Simulation summary

CrS3Ti (R-3, no. 148)
functional: r²SCAN
(Vxx − Vyy)/Vzz at the S site: 0.07
magnitude of the S quadrupole coupling constant: 7.69 MHz
highest S NQR frequency: 3.85 MHz

Ag4Br5F2 (C2/m, no. 12)
functional: r2SCAN+rVV10
principal EFG component Vzz at the F site: 3.59 ×10²¹ V/m²
(Vxx − Vyy)/Vzz at the F site: 0.32

AcAg2Cs3F9 (P-3m1, no. 164)
functional: r²SCAN
density of states at the Fermi energy: 0.22 per eV per atom

Ba2FeS5Sb (Pnma, no. 62)
functional: r2SCAN+rVV10
bulk modulus divided by modulus of rigidity: 1.72
longitudinal speed of sound: 3.75 km/s
transverse elastic wave velocity vt: 2.15 km/s
average elastic wave velocity vm: 2.38 km/s
Debye temperature: 238 K
minimum lattice thermal conductivity κ_min: 0.50 W/m-K

BrC2NO (P-1, no. 2), at p = 4.5 GPa
functional: HSE06+D3
calculated band-gap energy: 3.68 eV

AsBeCaH (R-3m, no. 166)
functional: r²SCAN
average volume per atom: 15.7 Å³ per atom

GdRb2Se4Y (P-3m1, no. 164)
functional: r2SCAN+rVV10
average volume per atom: 30.4 Å³ per atom

Ag2Si2Y (I4/mmm, no. 139), substitutional titanium impurity at the yttrium site, on 1 of 5 sublattice sites
functional: r²SCAN
remark: doubtful
net spin magnetization integrated over the cell: 1.189 μ_B

LaPt2Ge2 (I4/mmm), on the lattice of LaFe2Ge2
functional: r2SCAN+SOC
calculated band-gap energy: 0.00 eV
experiment: unstrained LaPt2Ge2 (P21/c): band gap 0 eV (a metal, no gap)

MnSnSe4 (P2/m)
functional: r2SCAN+rVV10
√⟨u²⟩ per Cartesian component for Mn at 0 K: 0.044 Å
√⟨u²⟩ per Cartesian component for Sn at 0 K: 0.040 Å
√⟨u²⟩ per Cartesian component for Se at 0 K: 0.044 Å

Ga2PdV (P4/mmm, no. 123)
functional: r²SCAN
imaginary part of the interband dielectric function at 0.5 eV: 31
imaginary part of the interband dielectric function at 0.75 eV: 33
imaginary part of the interband dielectric function at 1 eV: 34
imaginary part of the interband dielectric function at 1.25 eV: 26
imaginary part of the interband dielectric function at 1.5 eV: 28
imaginary part of the interband dielectric function at 2 eV: 27

Cu4Ni7PdSn4 (Pmmm, no. 47)
functional: r²SCAN
average volume per atom: 13.3 Å³ per atom

ordered Mg0.25Cd0.75O (P-4m2, no. 115)
functional: PET-OMAD-S (machine-learned potential)
average lattice thermal conductivity at 300 K: 10.28 W/m-K
κL perpendicular to c at 300 K: 12.24 W/m-K
c-axis lattice thermal conductivity at 300 K: 6.359 W/m-K
directionally averaged lattice thermal conductivity at 300 K without isotope scattering: 10.63 W/m-K

Br3I2Rb6 (C2/m, no. 12)
functional: r2SCAN+rVV10
energy above the convex hull: 37 meV per atom
E_coh per atom: 2.79 eV per atom
crystal density: 3.18 g/cm³
formation energy per atom including spin-orbit coupling: -1.661 eV per atom

AgCuIn2S3Te (Cm, no. 8)
functional: HSE
calculated direct gap Eg,dir: 0.893 eV
orientationally averaged effective hole mass (harmonic average): 0.338 mₑ

Al2Co2Si (P-3m1, no. 164), uniaxial [0001] strain of +1%
functional: HSE
lowest Γ-point phonon frequency excluding acoustic modes (imaginary reported as negative): 239.4 cm-1

C7H5F2NO2 (P212121, no. 19)
functional: r2SCAN+rVV10 shifted to the HSE06 gap
long-wavelength limit of the optical refractive index n∞: 1.73
ion-clamped dielectric constant: 3.00
RI at 589 nm: 1.78
static electronic birefringence: 0.046
birefringence Δn at 589 nm: 0.053
Abbe value: 23

V3W2Cr4 (P-3m1)
functional: r²SCAN
bulk modulus K: 259 GPa

CdPtO3 (Cmcm)
functional: HSE
average volume per atom: 11.3 Å³ per atom

ClFeO2Sb (P1, no. 1)
functional: r2SCAN+U+rVV10
electron effective mass at 33° from [1−1−1]: 3.6 mₑ
electron effective mass at 5° from [110]: 4.4 mₑ
me* (19° from [001]): 7.7 mₑ

Ca6MgCu2 (Immm)
functional: r²SCAN
Ca 3d partial density of states at the Fermi level per eV per Ca atom: 0.77
Cu 3d partial density of states at the Fermi level per eV per Cu atom: 0.052

P-3m1 CaZn2As2(0001) on P63/mmc Sc2O2S(0001)
functional: r2SCAN+rVV10
work of separation: 0.48 J/m²
shortest distance across the interface: 2.29 Å
interfacial dipole: 0.77 eV

Mg4PdRh (P4/mmm, no. 123)
functional: r²SCAN
density of electronic states g(E) within roughly 0.2 eV on either side of the Fermi level: 0.332 states/eV per atom

F4NaRh (P21/c, no. 14)
functional: r²SCAN
energy above the convex hull: 12 meV per atom
E_coh per atom: 3.90 eV per atom
crystal density: 4.56 g/cm³

Sr2Cu3O5 (Cmmm)
functional: r²SCAN
mean Bader charge on strontium atoms: 1.59 e
mean Bader charge on copper atoms: 1.03 e
mean Bader charge on oxygen atoms: -1.25 e

cadmoselite (cadmium selenide)
functional: r²SCAN
remark: signs depend on the cell's orientation
second harmonic generation (SHG) coefficient d33: 31.5 pm/V
second harmonic generation (SHG) coefficient d31: -14.4 pm/V

CdCl2-type nickel iodide
functional: r2SCAN0
average volume per atom: 31.9 Å³ per atom

Au2Cs2Te4V (C222, no. 21)
functional: r2SCAN+rVV10
magnitude of the V quadrupole coupling constant: 2.04 MHz
highest V NQR frequency: 0.435 MHz
principal EFG component Vzz at the Te site: 19.5 ×10²¹ V/m²
(Vxx − Vyy)/Vzz at the Te site: 0.61

Li4MnTaO6 (C2)
functional: r2SCAN+U shifted to the HSE06 gap
long-wavelength limit of the optical refractive index n∞: 1.96
ion-clamped dielectric constant: 3.85
RI at 589 nm: 2.01
static electronic birefringence: 0.160
birefringence Δn at 589 nm: 0.179
Abbe value: 24

GeNbY (I4/mmm, no. 139)
functional: r²SCAN
C11: 145 GPa
C12: 125 GPa
C13: 54.1 GPa
C33: 191 GPa
C44: 69.9 GPa
C66: 102 GPa

CoPt3 (P-6m2, no. 187)
functional: r²SCAN
average volume per atom: 14.5 Å³ per atom
experiment: CoPt3 (Pm-3m): volume 14.06 Å³/atom (diffraction)

molybdenum sesquisulfide (Mo2S3) (P21/m, no. 11)
functional: r²SCAN
percent change in lattice parameter a per 1% change in volume: 0.39
percent change in lattice parameter b per 1% change in volume: 0.26
percent expansion of the c axis for 1% volume expansion: 0.38